Task: estimate the PBE result for tetragonal ordered TiTa₀.₅Nb₀.₅C₂ [No. 123] (on the lattice of Hf2TaNbC4).
Answer: density of electronic states g(E) within roughly 0.2 eV on either side of the Fermi level 0.344 states/eV per atom

Task: estimate the r2SCAN, quasi-harmonic to first order result for cubic sodium lanthanum sulfide [No. 227].
Answer: average linear CTE at 300 K (r2SCAN) 18.4 ppm/°C, average Grüneisen parameter at 300 K (r2SCAN) 1.49 and constant-volume thermal pressure coefficient at 300 K from the r2SCAN functional 2.26 MPa/K

Q: What does r2SCAN+U give for orthorhombic calcium ferrite [No. 63]?
A: The D_calc is 4.78 g/cm³ and the energy relative to competing phases is 21 meV/atom.
Experiment gives CaFe2O4 (Pnma) a density of 4.81 g/cm³.

Task: estimate the a calculation of effective masses (r2SCAN on HSE06's structure, without spin-orbit coupling) result for tetragonal Sr₄CaAu₂O₈ [No. 139].
Answer: smallest principal effective mass of holes 1.38 m0, hole effective mass in the heaviest direction 3.31 m0, splitting between the top two valence bands at the VBM 0.26 eV, closest approach in energy of the next band to the lowest conduction band in the vicinity of the CBM 1.10 eV and smallest separation ΔE_min to the next band for near-edge hole states 0.17 eV

Task: estimate the PBEsol result for fcc palladium (-3% biaxial strain in the (001) plane, other dimensions held).
Answer: density of electronic states g(E) within roughly 0.2 eV on either side of the Fermi level 1.966 states/eV per atom, average Fermi velocity 3.207 10⁵ m/s, intraband plasma frequency ω_p (isotropic average) 8.014 eV, unscreened plasma energy in the basal plane 8.026 eV, intraband plasma frequency ω_p (E ∥ c) 7.989 eV and directionally averaged resistivity–mean free path product 3.775 10⁻¹⁶ Ω m²
Experiment gives unstrained Pd (Fm-3m) a plasma energy of 6.5 eV (crystalline, Drude range up to 0.16 eV, damping 0.16 eV, optical), a plasma energy of 5.5 eV and a plasma energy of 6.5 eV (crystalline, Drude fit).

Task: estimate the r2SCAN result for Hf2Ni3Be [P63/mmc].
Answer: formation energy from the elements -0.4 eV per atom

Task: estimate the r2SCAN result for hexagonal ordered MnSe₀.₅S₀.₅ [No. 187].
Answer: electron band mass 0.82 m0

Task: estimate the PBE result for LiHS [Ama2].
Answer: energy relative to competing phases -23 meV/atom and cohesion energy 3.09 eV per atom

Q: What does r2SCAN give for tetragonal KGdCu₂F₈ [No. 97]?
A: The volume per atom is 14 Å³/atom.

Task: estimate the PBEsol, at 300 K with vibrations result for hexagonal Ca₃Ag₃TlP₂ [No. 189].
Answer: PBEsol volume at 300 K including vibrational effects 21.09 Å³/atom

Task: estimate the r2SCAN+rVV10 result for rutile MgF2 [P42/mnm].
Answer: total magnetic moment per atom 0.0 μB/atom

Q: What does r2SCAN+rVV10 give for CsCoCl3 [P63/mmc]?
A: The D_calc is 3.79 g/cm³, the energy relative to competing phases is -32 meV/atom and the cohesion energy is 3.60 eV per atom.

Q: What does PBEsol give for BaPd2Al5 [Immm] (wavelength: 633, thickness: 10)?
A: The b* value is 3, the chroma is 4, the fraction of incident solar radiation absorbed by a flat surface is 37 %, the luminous transmittance in daylight (10 nm film) is 22 %, the hyperbolic bandwidth is 0.00 eV and the polarization-dependent reflectance difference (633 nm) is 8 points.

Q: What does r2SCAN give for CoV2O4 [Fd-3m]?
A: The formation energy from the elements is -2.3 eV per atom.

Task: estimate the r2SCAN result for orthorhombic V₃BN [No. 63].
Answer: D_calc 6.02 g/cm³, energy relative to competing phases 26 meV/atom, cohesion energy 6.00 eV per atom and density of states at the Fermi level 0.48 per eV per atom

Task: estimate the PBE result for the (010) surface of W2MoGeSi5 [Fmm2] (20.4 Å film).
Answer: density of electronic states g(E) within roughly 0.2 eV on either side of the Fermi level 0.327 states/eV per atom

Q: What does r2SCAN give for trigonal ordered Cd₀.₂₅Zn₀.₇₅S [No. 156] (+2.4% uniaxial strain along [1-100])?
A: The computed direct band gap is 2.025 eV.
Experimentally, Cd0.25Zn0.75S (alloy, P63mc) has a band gap of 3.2 eV (film, optical absorption).

Q: What does r2SCAN+rVV10 give for tetragonal NaMg₂TlBi₂ [No. 99]?
A: The D_calc is 6.47 g/cm³, the energy relative to competing phases is 9 meV/atom and the cohesion energy is 2.38 eV per atom.

Q: What does PBE give for a (100)-oriented surface of tetragonal tin dioxide [No. 82] (10.0 Å film)?
A: The computed electronic band gap is 1.8 eV.
As measured, SnO2 (P42/mnm) has a band gap of 3.6 eV (n-type).

Task: estimate the EAM (force field) result for fluorite-type purple plague (+1.6% biaxial strain in the (110) plane).
Answer: lowest optical-branch frequency at the BZ center (negative for an imaginary mode) 174.6 cm⁻¹

Q: What does PBE0@PBE give for B20 RuGe [P213] (at 1.5 GPa) (remark: doubtful: the step to a band edge, which was taken from another method's bands, may not hold here)?
A: The computed electronic band gap is 0.8 eV.
Measurements on RuGe (B20 cubic, P213) at ambient pressure find a band gap of 0.15 eV (ceramic, electrical resistivity).

Task: estimate the isotropic Eliashberg theory in PBEsol result for tetragonal ZrTiAs [No. 139].
Answer: isotropic Eliashberg T_c 0.0 K

Q: What does HSE06 give for monoclinic LiCuMnS₂ [No. 10]?
A: The volume per atom is 17 Å³/atom.

Task: estimate the r2SCAN result for tetragonal SrPtN [No. 131].
Answer: D_calc 8.74 g/cm³, energy relative to competing phases -24 meV/atom, cohesion energy 4.91 eV per atom and density of states at the Fermi level 0.29 per eV per atom

Q: What does r2SCAN give for cubic RuIrBe₂ [No. 225]?
A: The hyperbolic bandwidth is 0.00 eV, the chroma is 23, the CIELAB lightness is 95, the colour coordinate a* is -6, the b* value is 22 and the minimum principal-axis plasma energy ħω_p,min is 9.95 eV.

Q: What does PBE give for cubic Sr₂MnFeO₆ [No. 225] (at 5 GPa)?
A: The a-axis length is 7.635 Å, the D_calc is 5.700 g/cm³, the average nearest-neighbor distance is 2.064 Å, the shortest Mn nearest-neighbour distance is 1.914 Å, the maximum distance from Mn to its first-shell neighbors is 1.914 Å and the relative volume variation is -3.043 %.

Q: What does PBE+D3(BJ) give for a nanosheet of 1T-titanium diselenide [No. 164] (3 layers)?
A: The energy of cleavage is 0.6 J m⁻².

Q: What does r2SCAN give for AlB2-type magnesium diboride (-1.5% uniaxial strain along [11-20])?
A: The electron-phonon coupling parameter is 0.666 and the electronic mean free path at T = 300 K is 18.94 nm.
Experiment gives unstrained MgB2 (P6/mmm) an electron–phonon coupling constant of 0.9 (by McMillan's formula, from measured Tc and average phonon energy, mu* = 0.1 assumed).

Q: What does r2SCAN give for BiSI [Pmmn]?
A: The formation energy from the elements is -0.5 eV per atom.
In experiments on BiSI (Pnma), the formation enthalpy is -121.7 kJ/mol (powder, 298 K, EMF of concentration cells).

Q: What does EAM (force field) give for hexagonal MoPb₂ [No. 181]?
A: The volume per atom is 25 Å³/atom.

Task: estimate the r2SCAN+U result for monoclinic KMn₂O₄ [No. 15].
Answer: D_calc 4.11 g/cm³

Task: estimate the VASP (PBEsol, Makov-Payne) result for F on a 3-fold site in a 4.6 nm HfO₂ film over a 1.6 nm SiO₂ interfacial layer with a +0.4 V dipole layer.
Answer: E_b 0.000 eV, log₁₀ of the V_th drift in mV -0.213, log₁₀ of the gate dielectric leakage in A/cm² -6.10 and log₁₀ of the random telegraph noise (RTN) in µV 2.54